{"compound": "Ni2PbI3Cl3", "space_group": "P3, no. 143", "method": "r2SCAN+rVV10", "ΔHf [eV atom⁻¹]": -0.8}
{"compound": "Cu2La", "space_group": "P6/mmm, no. 191", "method": "PBE", "average DOS within approximately ±0.2 eV of the Fermi level [states/eV per atom]": 0.615, "average band velocity magnitude at EF [10⁵ m/s]": 5.421}
{"compound": "VF4", "space_group": "P2_1/c, no. 14", "system": "double counting: following, kelvin: 600", "method": "PBEsol+DMFT at 600 K", "percentage of magnetic-ion-derived states at the poorer edge of the DMFT gap Eg, reported as 0 if Eg is zero or set by a wide band [%]": 87}
{"compound": "spinel Rh2MgO4", "space_group": "Fd-3m, no. 227", "method": "HSE06", "calculated minimum direct energy gap [eV]": 3.10}
{"compound": "BeCsBr3", "space_group": "P6_3/mmc, no. 194", "method": "HSE06", "calculated band gap [eV]": 5.2}
{"compound": "Sr3Si6N2O12", "space_group": "P-3", "method": "MACE-MPA-0+D3(BJ) (machine-learned potential)", "average volume per atom [Å3/atom]": 13}
{"compound": "cubic CdTe", "system": "ε_biax = -1% in the (001) plane", "method": "LDA", "average volume per atom [Å3/atom]": 32, "expt.": "unstrained CdTe (F-43m): volume = 34.01 Å³/atom (diffraction)"}
{"compound": "P5Cl3O9", "space_group": "Cm, no. 8", "method": "r2SCAN", "magnetic moment [μ_B/atom]": 0.0}
{"compound": "Ti5Al2C3", "space_group": "R-3m", "method": "r2SCAN, from the optical spectrum", "plasma frequency of the Drude term [eV]": 3.48}
{"compound": "BeSrRb2I6", "space_group": "Cmc2_1, no. 36", "method": "r2SCAN, harmonic", "lowest Γ-point optical phonon frequency (r2SCAN, negative if imaginary) [1/cm]": 17, "r2SCAN wavenumber of the highest optical mode at Γ excluding the non-analytical term [1/cm]": 450, "r2SCAN frequency of the softest cell-doubling mode (imaginary shown as negative) [1/cm]": 14, "largest imaginary phonon frequency (r2SCAN, given as negative, 0 if none) [1/cm]": 0, "maximum phonon energy ħω_max (r²SCAN) [1/cm]": 457, "phonon DOS centroid (r2SCAN) [1/cm]": 100}
{"compound": "WPo3O9", "space_group": "R-3", "system": "scheme: MBD-FI, parts: layers", "method": "HSE06+MBD-FI (on r2SCAN+rVV10's structures)", "exfoliation energy at the HSE06+MBD-FI level [meV Å⁻²]": 40.7}
{"compound": "Ga13In23N36:Sr (thickness 700 nm, background doping 1e17 cm⁻³)", "method": "VASP (HSE06 on PBE+U geometries)", "defect level (VBM = 0) [eV]": 0.7732, "common logarithm of the Shockley–Read–Hall recombination lifetime [s]": -9.57, "open circuit voltage (Voc) [V]": 0.773, "log₁₀ Jd [A/cm²]": -8.30}
{"compound": "Bi2Pd3S2", "space_group": "C2/m, no. 12", "method": "r2SCAN+rVV10", "ΔHf [eV atom⁻¹]": -0.4}
{"compound": "ZrZnS2Cl2", "space_group": "P-3m1, no. 164", "method": "HSE06", "calculated minimum direct energy gap [eV]": 2.59}
{"compound": "AgCu2Mg3Pr3", "space_group": "P-62m, no. 189", "method": "PBE", "incompressibility [GPa]": 52}
{"compound": "YPtBi", "space_group": "F-43m", "method": "HSEsol", "calculated band gap [eV]": 0.0}
{"compound": "GaScS3", "space_group": "P3m1, no. 156", "system": "sheet, 3-layer slab", "method": "PET-OMAD-S+D3(BJ) (machine-learned potential)", "cleaving energy [J/m²]": 0.7}
{"compound": "magnesium-doped GaSe with a dopant concentration of 10^16.55 cm⁻³, grown at 550 °C and anion share 1", "method": "VASP (PBEsol with hybrid band edges)", "log10 p (cm^-3)": 15.21}
{"compound": "cubic CsGeCl3", "space_group": "Pm-3m, no. 221", "method": "r2SCAN+rVV10", "average volume per atom [Å3/atom]": 29}
{"compound": "TlAlS2O8", "space_group": "P-3, no. 147", "method": "r2SCAN", "average volume per atom [Å3/atom]": 14}
{"compound": "CdTe (Cu doping 10^19.5/cm³, S doping 10^19/cm³, growth temp. 800°C, anion share 1)", "method": "Our DFT code (r2SCAN)", "remark": "in holes, at the solubility limit", "base-10 logarithm of the doping limit per cm³": 20.22}
{"compound": "Re5W2SiB2", "space_group": "P4/mbm, no. 127", "method": "r2SCAN", "ΔHf [eV atom⁻¹]": -0.2}
{"compound": "Mn9O8Cl2", "space_group": "C2/m, no. 12", "method": "r2SCAN+U", "ΔHf [eV atom⁻¹]": -1.9}
{"compound": "BiSbSe2Te", "system": "sheet, parallel bilayer, Se-on-Se stacking", "method": "PBE+D3(BJ)", "bilayer binding energy [J/m²]": 0.223}